w-BAs
functional: revPBE+D3(BJ)
hole mass (harmonic mean over directions): 0.294 m_e

AgTa3S6 in P-62m
functional: r2SCAN+rVV10
volume: 20.2 Å³ per atom

AuYGe in P6_3mc, no. 186
functional: PET-OMat-S (machine-learned potential)
formation energy: -0.85 eV per atom

griceite (LiF)
functional: PBEsol
lattice constant a: 4.003 Å
density: 2.686 g/cm³
mean distance to the nearest neighbour: 2.001 Å
expt.: a = 4.02 Å, density = 2.64 g/cm³ (single crystal, 295.4 K)

FeCs4S2I2 in Immm, no. 71
functional: r2SCAN
calculated band gap: 1.88 eV

SbPO4 in P2_1/m, no. 11, 2D form, 2L
functional: MACE-MPA-0+D3(BJ) (machine-learned potential)
cleavage energy: 0.59 J/m²

Pd2P3S in P-1
functional: r2SCAN
volume: 17.4 Å³ per atom

LaRh3B in Pm-3m
functional: r2SCAN
phonon-limited resistivity at 300 K along the best direction in r2SCAN: 23.00 μΩ cm
ratio of the highest to the lowest resistivity by direction in r2SCAN: 1
phonon-limited resistivity at 77 K by Ziman's formula in r2SCAN: 4.08 μΩ cm
rise of the phonon-limited resistivity with temperature at 300 K in r2SCAN: 0.361 % per K
Drude lifetime of the electrons at 300 K in r2SCAN: 12.7 fs
plasma energy in r2SCAN: 4.09 eV

Cu in Fm-3m, no. 225
functional: r2SCAN
volume: 11.4 Å³ per atom
expt.: volume = 11.81 Å³/atom (diffraction)

GaAl3As4 in Amm2, +2.4% biaxial strain in the (100) plane
functional: WC
calculated band gap: 0.72 eV
expt.: unstrained Ga0.25Al0.75As (alloy, F-43m): band gap = 2.0 eV (300 K, indirect, Schottky barrier photoresponse)

PtKSe in P-6m2, no. 187
functional: r2SCAN
volume: 25.8 Å³ per atom

cubic ZnS, +1.5% isotropic strain within the (001) plane
functional: HSE06@PBE
calculated band gap: 3.26 eV
expt.: unstrained ZnS (sphalerite, F-43m): band gap = 3.6 eV (at Γ)

CrCuCsSe3 in Cmcm, no. 63
functional: r2SCAN
density: 5.30 g/cm³
energy above competing phases: 44 meV/atom
cohesive energy: 3.41 eV/atom
states at Fermi level: 0.59 per eV per atom

HfZr2TiN4 in P4/mmm
functional: PBE
formation energy: -1.72 eV per atom

Sr2FeSi2O7 in P-421m
functional: r2SCAN
largest atomic moment: 3.28 μB
magnetisation: 0.00 T
lead of parallel spins over the best other order: -5 meV per magnetic atom

TaVCN in P31m, +1.5% uniaxial strain along [11-20]
functional: PET-OMat-S (machine-learned potential)
volume: 10.2 Å³ per atom